Computed values

| crystal | symmetry | experimental value | theory | result |
|---|---|---|---|---|
| KBiTe2 | R-3m, no. 166 | - | r2SCAN+rVV10 | average vibrational frequency of the potassium atoms 109 cm⁻¹; average vibrational frequency of the bismuth atoms 68 cm⁻¹; average vibrational frequency of the tellurium atoms 87 cm⁻¹ |
| RbPbIO6 | P6322, no. 182 | - | DFT (r2SCAN) | average vibrational frequency of the rubidium atoms 78 cm⁻¹; average vibrational frequency of the lead atoms 130 cm⁻¹; average vibrational frequency of the iodine atoms 255 cm⁻¹; average vibrational frequency of the oxygen atoms 433 cm⁻¹ |
| Tm4RhIn | F-43m, no. 216 | - | DFT (r2SCAN) | average vibrational frequency of the thulium atoms 91 cm⁻¹; average vibrational frequency of the rhodium atoms 113 cm⁻¹; average vibrational frequency of the indium atoms 104 cm⁻¹ |
| Fe2TiO5 | Cmcm, no. 63 | - | r2SCAN+U | average vibrational frequency of the iron atoms 250 cm⁻¹; average vibrational frequency of the titanium atoms 315 cm⁻¹; average vibrational frequency of the oxygen atoms 431 cm⁻¹ |
| PdAu2O4 | P4/ncc, no. 130 | - | DFT (r2SCAN) | average vibrational frequency of the palladium atoms 217 cm⁻¹; average vibrational frequency of the gold atoms 154 cm⁻¹; average vibrational frequency of the oxygen atoms 471 cm⁻¹ |
| NaHoSe2 | R-3m, no. 166 | - | r2SCAN+rVV10 | average vibrational frequency of the sodium atoms 150 cm⁻¹; average vibrational frequency of the holmium atoms 104 cm⁻¹; average vibrational frequency of the selenium atoms 139 cm⁻¹ |
| Zn4O3S | I-42m, no. 121 | - | DFT (r2SCAN) | average vibrational frequency of the zinc atoms 173 cm⁻¹; average vibrational frequency of the oxygen atoms 429 cm⁻¹; average vibrational frequency of the sulfur atoms 303 cm⁻¹ |
| inverse spinel Zn2SnO4 | Imma | - | DFT (r2SCAN) | average vibrational frequency of the zinc atoms 179 cm⁻¹; average vibrational frequency of the tin atoms 212 cm⁻¹; average vibrational frequency of the oxygen atoms 447 cm⁻¹ |
| KH2PO3S | Cm, no. 8 | - | DFT (r2SCAN) | average vibrational frequency of the potassium atoms 106 cm⁻¹; average vibrational frequency of the hydrogen atoms 1561 cm⁻¹; average vibrational frequency of the phosphorus atoms 564 cm⁻¹; average vibrational frequency of the oxygen atoms 489 cm⁻¹; average vibrational frequency of the sulfur atoms 234 cm⁻¹ |
| RbVOF3 | Pbam, no. 55 | - | r2SCAN+U | average vibrational frequency of the rubidium atoms 76 cm⁻¹; average vibrational frequency of the vanadium atoms 353 cm⁻¹; average vibrational frequency of the oxygen atoms 407 cm⁻¹; average vibrational frequency of the fluorine atoms 291 cm⁻¹ |
| Sr2Rh5B4 | Fmmm, no. 69 | - | DFT (r2SCAN) | average vibrational frequency of the strontium atoms 130 cm⁻¹; average vibrational frequency of the rhodium atoms 177 cm⁻¹; average vibrational frequency of the boron atoms 465 cm⁻¹ |
| CaAu2 | Imma, no. 74 | - | DFT (r2SCAN) | average vibrational frequency of the calcium atoms 145 cm⁻¹; average vibrational frequency of the gold atoms 77 cm⁻¹ |
| Pd2Al | Pnma, no. 62 | - | DFT (r2SCAN) | average vibrational frequency of the palladium atoms 138 cm⁻¹; average vibrational frequency of the aluminum atoms 257 cm⁻¹ |
| Zn2Al2S5 | P21, no. 4 | - | DFT (r2SCAN) | average vibrational frequency of the zinc atoms 146 cm⁻¹; average vibrational frequency of the aluminum atoms 332 cm⁻¹; average vibrational frequency of the sulfur atoms 266 cm⁻¹ |
| Ca2Ge | Pnma | - | DFT (r2SCAN) | average vibrational frequency of the calcium atoms 156 cm⁻¹; average vibrational frequency of the germanium atoms 123 cm⁻¹ |
| BaBiO2I | Cmcm | - | DFT (r2SCAN) | average vibrational frequency of the barium atoms 99 cm⁻¹; average vibrational frequency of the bismuth atoms 111 cm⁻¹; average vibrational frequency of the oxygen atoms 357 cm⁻¹; average vibrational frequency of the iodine atoms 65 cm⁻¹ |
| CdAl4As4Se | R3m, no. 160 | - | DFT (r2SCAN) | average vibrational frequency of the cadmium atoms 103 cm⁻¹; average vibrational frequency of the aluminum atoms 302 cm⁻¹; average vibrational frequency of the arsenic atoms 173 cm⁻¹; average vibrational frequency of the selenium atoms 154 cm⁻¹ |
| Ba6TeS4 | Cmcm, no. 63 | - | r2SCAN+rVV10 | average vibrational frequency of the barium atoms 84 cm⁻¹; average vibrational frequency of the tellurium atoms 74 cm⁻¹; average vibrational frequency of the sulfur atoms 181 cm⁻¹ |
| Nb(S2)(P2S6) | Cmce, no. 64 | - | r2SCAN+rVV10 | average vibrational frequency of the niobium atoms 231 cm⁻¹; average vibrational frequency of the phosphorus atoms 402 cm⁻¹; average vibrational frequency of the sulfur atoms 260 cm⁻¹ |
| CdPtCl6 | P-31c, no. 163 | - | r2SCAN+rVV10 | average vibrational frequency of the cadmium atoms 102 cm⁻¹; average vibrational frequency of the platinum atoms 153 cm⁻¹; average vibrational frequency of the chlorine atoms 204 cm⁻¹ |
| Ba4Cu3ScO9 | Pm-3n, no. 223 | - | DFT (r2SCAN) | centroid of the phonon DOS 269 cm⁻¹; Debye temperature from the first moment of the phonon density of states 516 K; widest gap in the phonon density of states 92 cm⁻¹; zero-point vibrational energy 50.0 meV per atom; specific isochoric heat capacity cv at T = 298 K 0.388 J/g·K |
| Y2CuGe4O12 | P-1, no. 2 | - | DFT (r2SCAN) | average vibrational frequency of the yttrium atoms 191 cm⁻¹; average vibrational frequency of the copper atoms 203 cm⁻¹; average vibrational frequency of the germanium atoms 300 cm⁻¹; average vibrational frequency of the oxygen atoms 466 cm⁻¹ |
| MnZr4(PO4)6 | R-3, no. 148 | - | r2SCAN+U | average vibrational frequency of the manganese atoms 138 cm⁻¹; average vibrational frequency of the zirconium atoms 235 cm⁻¹; average vibrational frequency of the phosphorus atoms 654 cm⁻¹; average vibrational frequency of the oxygen atoms 502 cm⁻¹ |
| Sc3NiSi3 | C2/m, no. 12 | - | DFT (r2SCAN) | average vibrational frequency of the scandium atoms 213 cm⁻¹; average vibrational frequency of the nickel atoms 174 cm⁻¹; average vibrational frequency of the silicon atoms 297 cm⁻¹ |
| LaIrIn5 | P4/mmm, no. 123 | - | DFT (r2SCAN) | average vibrational frequency of the lanthanum atoms 118 cm⁻¹; average vibrational frequency of the iridium atoms 105 cm⁻¹; average vibrational frequency of the indium atoms 106 cm⁻¹ |
| SrFe2As2 | I4/mmm, no. 139 | Debye temperature = 245 K (in the distorted spin-density-wave phase, from the low-temperature heat capacity, on a single crystal) | DFT (r2SCAN) | centroid of the phonon DOS 159 cm⁻¹; Debye temperature from the first moment of the phonon density of states 304 K; widest gap in the phonon density of states 0 cm⁻¹; zero-point vibrational energy 29.5 meV per atom; specific isochoric heat capacity cv at T = 298 K 0.337 J/g·K |
| KTe3O6F | R-3, no. 148 | - | DFT (r2SCAN) | average vibrational frequency of the potassium atoms 112 cm⁻¹; average vibrational frequency of the tellurium atoms 178 cm⁻¹; average vibrational frequency of the oxygen atoms 407 cm⁻¹; average vibrational frequency of the fluorine atoms 186 cm⁻¹ |
| Lu2Cu2O5 | Pna21, no. 33 | - | DFT (r2SCAN) | average vibrational frequency of the lutetium atoms 131 cm⁻¹; average vibrational frequency of the copper atoms 206 cm⁻¹; average vibrational frequency of the oxygen atoms 423 cm⁻¹ |
| OsOCl2 | Immm, no. 71 | - | r2SCAN+rVV10 | average vibrational frequency of the osmium atoms 164 cm⁻¹; average vibrational frequency of the oxygen atoms 540 cm⁻¹; average vibrational frequency of the chlorine atoms 235 cm⁻¹ |
| kieserite-type NiSeO4·H2O | - | - | r2SCAN+U | average vibrational frequency of the nickel atoms 215 cm⁻¹; average vibrational frequency of the hydrogen atoms 1702 cm⁻¹; average vibrational frequency of the selenium atoms 342 cm⁻¹; average vibrational frequency of the oxygen atoms 461 cm⁻¹ |
| Zn2MnS3 | Cc | - | DFT (r2SCAN) | average vibrational frequency of the zinc atoms 147 cm⁻¹; average vibrational frequency of the manganese atoms 168 cm⁻¹; average vibrational frequency of the sulfur atoms 266 cm⁻¹ |
| TmNiBi | F-43m | - | DFT (r2SCAN) | average vibrational frequency of the thulium atoms 110 cm⁻¹; average vibrational frequency of the nickel atoms 160 cm⁻¹; average vibrational frequency of the bismuth atoms 103 cm⁻¹ |